Simulation summary

Cd2Hg2Te3S in P1 was studied in DFT (PBEsol) (remark: doubtful: it relaxed to a cell whose proportions differ from the given one's by over 8%; without LO-TO splitting), where its highest Γ-point phonon frequency equals 259 cm⁻¹.

HgSnSe in P3m1 was studied in HSE06 hybrid DFT (remark: without LO-TO splitting), where its highest Γ-point phonon frequency equals 159 cm⁻¹.

Within r2SCAN meta-GGA, ordered Mg₀.₈Zn₀.₂S in R-3m (remark: without LO-TO splitting) is found to have a highest Γ-point phonon frequency of 401 cm⁻¹.

BiSbAlS4Br in Cm was studied in rVV10 (remark: without LO-TO splitting), where its highest Γ-point phonon frequency equals 336 cm⁻¹.

Within DFT (PBEsol), LaTaO₄ (lanthanum tantalate) in Cmc2₁ (under biaxial strain of -3.6% in the (010) plane, other dimensions fixed) (remark: without LO-TO splitting) is found to have a highest Γ-point phonon frequency of 839 cm⁻¹. Measurements on unstrained LaTaO4 (P21/c) find a highest zone-centre phonon of 832 cm⁻¹ (polycrystal, 97.5% dense, infrared reflectivity fit).

Within r2SCAN meta-GGA, KSbF₆ (potassium hexafluoroantimonate) in R-3 (remark: without LO-TO splitting) is found to have a highest Γ-point phonon frequency of 655 cm⁻¹.

Mo5Ir in Amm2 was studied in PET-OMat-S (machine-learned potential) (remark: without LO-TO splitting), where its highest Γ-point phonon frequency equals 227 cm⁻¹.

Within rev-vdW-DF2, 2H-molybdenum ditelluride (under uniaxial strain of +1% in the [11-20] direction) (remark: without LO-TO splitting) is found to have a highest Γ-point phonon frequency of 283 cm⁻¹. In the lab, unstrained MoTe2 (P63/mmc) shows a highest zone-centre phonon of 290 cm⁻¹ (micro-Raman).

TiTa3Co8 in P3m1 was studied in PET-OMat-S (machine-learned potential) (remark: without LO-TO splitting), where its highest Γ-point phonon frequency equals 360 cm⁻¹.

BiSbSe₂Te in R-3m was studied in PET-OMat-S+D3(BJ) (machine-learned potential) (remark: without LO-TO splitting), where its highest Γ-point phonon frequency equals 185 cm⁻¹. Experimentally, BiSbSe2Te (alloy, R-3m) has a highest zone-centre phonon of 186.6 cm⁻¹ (5 K, Raman).

Within r2SCAN meta-GGA, Sc₂RuIr in Fm-3m (remark: without LO-TO splitting) is found to have a highest Γ-point phonon frequency of 280 cm⁻¹.

Within DFT (PBEsol), ordered K₀.₅Rb₀.₅MgP in P4mm (remark: without LO-TO splitting) is found to have a highest Γ-point phonon frequency of 338 cm⁻¹.